First-principles data

1. Mn<sub>7</sub>Sb<sub>10</sub>O<sub>18</sub>Br<sub>8</sub> in #2: r²SCAN+U+rVV10 largest spin magnetic moment in an atom-centered sphere 4.21 μB
2. Cm(CO3)F in P-62m: r²SCAN calculated smallest direct band-gap energy E<sub>g</sub>,dir 4.27 eV
3. Sc8Ni3 in C2/m: r²SCAN plasma frequency ω<sub>p</sub> 1.53 eV, √⟨v_F²⟩ 1.59 ×10⁵ m/s, figure of merit ρ<sub>0λ</sub> 36.4 ×10⁻¹⁶ Ω m², smallest principal plasma frequency 1.20 eV, ħω_p (max) 1.72 eV, electrical resistivity times electron mean free path (ρ·λ) for transport along the best axis 29.2 ×10⁻¹⁶ Ω m²
4. In<sub>5</sub>Co<sub>4</sub>Mn in #123: PET-OMat-S (machine-learned potential) (remark: without LO-TO splitting) highest-frequency Γ mode without LO–TO splitting 195 1/cm
5. Zn<sub>5</sub>Pr in #191: r²SCAN C<sub>11</sub> 123 GPa, C<sub>12</sub> 72.5 GPa, C<sub>13</sub> 53.6 GPa, C<sub>33</sub> 169 GPa, C<sub>44</sub> 64.3 GPa
6. Al<sub>11</sub>O<sub>15</sub>N in #1, holes: r²SCAN+SOC thermopower S with 1e+18 carriers/cm³ at 600 K 773 μV/K, thermopower S with 1e+19 carriers/cm³ at 600 K 575 μV/K, thermopower S with 1e+20 carriers/cm³ at 600 K 377 μV/K, thermopower S with 1e+21 carriers/cm³ at 600 K 179 μV/K
7. VHfO<sub>4</sub> in #13, evaluated at temperature T = 600 K: r²SCAN+U 50% thermal conductivity accumulation frequency at 100 nm grain size 94 1/cm, 90% thermal conductivity accumulation frequency at 100 nm grain size 493 1/cm
8. Ag<sub>2</sub>RbF<sub>4</sub> in #15: r²SCAN calculated bandgap 0.5 eV
9. NpRb<sub>3</sub>Ge<sub>2</sub>O<sub>8</sub> in #12: r²SCAN electron effective mass along [010] 8.6 m₀, electron effective mass m* along a direction tilted 3° from the reciprocal axis a* 26 m₀
10. GdTlS<sub>2</sub> in #166: HSE06 calculated smallest direct band-gap energy E<sub>g</sub>,dir 2.25 eV, bandgap calculated with spin–orbit coupling (SOC) 2.15 eV
11. MoTa<sub>5</sub> in #65: PET-OMAD-S (machine-learned potential) B<sub>0</sub> 189 GPa
12. L21 InPd<sub>2</sub>Y: r²SCAN DOS at E<sub>F</sub> 0.48 per eV per atom
13. Cu(001) on BaSO4(001) (baryte structure): r²SCAN+rVV10 with HSE06 band edges n-SBH 3.82 eV
14. film of Mg(0001) on B-type pentoxide-type Nb<sub>2</sub>O<sub>5</sub>(111): r²SCAN+rVV10 interfacial distance 1.04 Å
15. AlLi<sub>2</sub>F<sub>5</sub> in #123: r²SCAN CBM effective mass 0.72 m₀
16. In2GaAl3Sb6 in P-4m2: r²SCAN atomic volume 31 Å3/atom
17. Li2O in Fm-3m: evGW0 calculated bandgap 8.6 eV; vs experiment: band gap = 8.0 eV
18. MoMnBaO<sub>6</sub> in #149: r²SCAN+U and HSE06 (remark: signs depend on the cell's orientation) d<sub>14</sub> 8.4 pC/N, d<sub>22</sub> -2.2 pC/N
19. K2La(NO3)5·2H2O in Fdd2: r²SCAN first moment of the normalized potassium partial phonon density of states 112 1/cm, first moment of the normalized lanthanum partial phonon density of states 130 1/cm, first moment of the normalized nitrogen partial phonon density of states 940 1/cm, first moment of the normalized hydrogen partial phonon density of states 1697 1/cm, first moment of the normalized oxygen partial phonon density of states 461 1/cm
20. TiScTe<sub>4</sub> in #10: r²SCAN+rVV10 worst-axis resistivity scaling figure of merit ρ<sub>0</sub> × λ 45.0 ×10⁻¹⁶ Ω m²
21. GaMo<sub>2</sub>C in #166: HSE06 atomic volume 13 Å3/atom
22. WTaTi<sub>2</sub> in #74: r²SCAN net μ<sub>spin</sub> (SOC) 1.33 μB per formula unit
23. Pd<sub>6</sub>Fe<sub>7</sub> in #55: PBEsol mean spin polarisation of the phonon-limited current 95 %, maximum spin polarization of the phonon-limited current over all directions 96 %, abs(mean current spin polarization), e–ph scattering only 95 %, phonon contribution to the resistivity at T = 300 K along the best-conducting axis 9.23 micro-ohm cm
24. Nb<sub>2</sub>Ta in #227: r²SCAN (remark: doubtful: it includes the strain energy of another functional's geometry) formation energy per atom 0.1 eV per atom